## tetragonal AgCdZr<sub>2</sub> (P4mm)
phonons alone in r2SCAN, at 300 K results
mean free path of electrons at 300 K in r2SCAN: 8.5 nm

## Co3RuNi4Si4 (P-1), +2% biaxial strain in the (100) plane
DFT-r2SCAN results
longest distance from Si to its first shell of neighbours: 2.935 Å
strain normal to the (100) plane: -1.639 %

## monoclinic Pt<sub>3</sub>Rh<sub>2</sub>Sc<sub>4</sub> (C2/m)
DFT-r2SCAN results
interband ε2 (0.5 eV): 84
interband ε2 (0.75 eV): 59
interband ε2 (1 eV): 38
interband ε2 (1.25 eV): 24
interband ε2 (1.5 eV): 20
interband ε2 (2 eV): 16

## bixbyite O<sub>3</sub>Y<sub>2</sub>, As interstitial migration, +3 charge state
RPA+ on HSE06's orbitals results
remark: this method missed its lab check
migration barrier (in all three dimensions): 2.14 eV

## trigonal Al<sub>2</sub>Ba<sub>3</sub>MoO<sub>8</sub> (P-3m1)
r2SCAN+U results
distance to the next valence band of its spin: 0.11 eV

## tetragonal Ag<sub>2</sub>CuMo (I4/mmm)
DFT-PBEsol results
remark: without LO-TO splitting
top optical phonon: 226 cm-1

## orthorhombic Au<sub>3</sub>Mg (Cmcm)
DFT-r2SCAN results
colour CIELAB (L*): 91
colour CIELAB (a*): -1
colour CIELAB (b*): 15
colour CIELAB (C*): 15

## orthorhombic Ba<sub>2</sub>O<sub>5</sub>W (Pnma), W 4f7/2 core level
DFT-HSE06 results
binding energy from the valence band top: 32.45 eV

## ZnMn2O4 (I41/amd)
r2SCAN, at 300 K with vibrations results
volume at 300 K with vibrations by r2SCAN: 10.86 Å³ per atom
experiment: volume 10.80 Å³/atom (diffraction)

## trigonal F<sub>6</sub>Li<sub>2</sub>Zr (P-31m)
DFT-r2SCAN results
mean Bader charge (Li): 0.92 e
mean Bader charge (Zr): 2.90 e
mean Bader charge (F): -0.79 e

## orthorhombic Co<sub>5</sub>Hf<sub>6</sub>Ni (Immm)
DFT-r2SCAN results
states at the Fermi level per eV per atom of its element (Hf 5d): 0.55
states at the Fermi level per eV per atom of its element (Co 3d): 0.22
states at the Fermi level per eV per atom of its element (Ni 3d): 0.60

## tetragonal KO<sub>4</sub>Rb<sub>2</sub>Tc (I-4)
r2SCAN shifted to the HSE06 gap results
refractive index at long wavelengths: 1.85
electronic permittivity: 3.42
refractive index at 589 nm: 1.92
birefringence at long wavelengths: 0.130
birefringence at 589 nm: 0.141
onset of direct absorption at 1 per μm: 2.62 eV

## triclinic As<sub>4</sub>Bi<sub>6</sub>NaO<sub>20</sub> (P-1)
DFT-r2SCAN results
plasma frequency: 0.49 eV
rms Fermi velocity: 0.69 ×10⁵ m/s
resistivity times mean free path: 154 ×10⁻¹⁶ Ω m²
lowest plasma frequency: 0.39 eV
highest plasma frequency: 0.58 eV
resistivity times mean free path along best axis: 113 ×10⁻¹⁶ Ω m²

## TlPb2IrO8 (Cmmm)
DFT-HSE06 results
calculated band gap: 0.2 eV

## orthorhombic MnPd<sub>2</sub>Te<sub>2</sub> (Ibam)
DFT-r2SCAN results
states at the Fermi level: 0.37 per eV per atom

## orthorhombic CaRu<sub>2</sub>Sb<sub>3</sub> (Cmcm), 99Ru Mössbauer spectrum
DFT-r2SCAN results
mean isomer shift against Ru metal: -0.64 mm/s